Computed values

## ordered Mg0.6Zn0.4O in I4/mmm, no. 139
PBE results
theoretical band gap: 2.01 eV

## TaWSi in P3m1, no. 156
PBE results
theoretical band gap: 0.00 eV

## OsS2 in Pa-3, no. 205, in the FeS2 lattice
HSEsol results
remark: doubtful: the step to a band edge, which was taken from another method's bands, may not hold here
theoretical band gap: 0.72 eV
experiment: unstrained OsS2 (pyrite, Pa-3): optical gap 2.0 eV (polycrystal)

## AgIn2AsSe2 in R3m, no. 160
HSE06 results
theoretical band gap: 0.00 eV

## LiLuS2 in R-3m, no. 166
DD-r²SCANH with spin-orbit coupling results
theoretical band gap: 3.52 eV

## LiMnSb in P6_3mc, no. 186
HSE06 results
theoretical band gap: 1.25 eV

## In2Ga6Se5S3 in P3m1, +1.6% uniaxial strain along [11-20]
HSE06@PBE results
theoretical band gap: 1.33 eV

## KTiF5 in P63/mmc
PBE results
theoretical band gap: 5.16 eV

## YScAlN3 in P3m1, no. 156, uniaxial strain ∥ [1-100]: +2.4%, transverse dimensions constant
HSE06 results
theoretical band gap: 1.30 eV

## PbF2 in Fm-3m, no. 225
PBE0@PBE results
theoretical band gap: 6.46 eV
experiment: band gap 5.84 eV (298 K, reflectance)

## ordered Hf0.25Ti0.5Zr0.25O2 in Amm2, no. 38
vdW-DF-cx results
theoretical band gap: 2.38 eV

## Cs4CaMg3F12 in R-3m
r²SCAN results
theoretical band gap: 7.98 eV

## CaRe2B2 in I4/mmm
PBE results
theoretical band gap: 0.00 eV

## HfNbSi2 in P4/mmm, no. 123
PBEsol results
theoretical band gap: 0.00 eV

## hexagonal-diamond Ge in P63/mmc, at 6 GPa
GFN1-xTB (tight binding) results
theoretical band gap: 0.00 eV

## galena (PbS)
GW (G0W0 from PBE) results
theoretical band gap: 0.62 eV
experiment: band gap 0.41 eV (direct)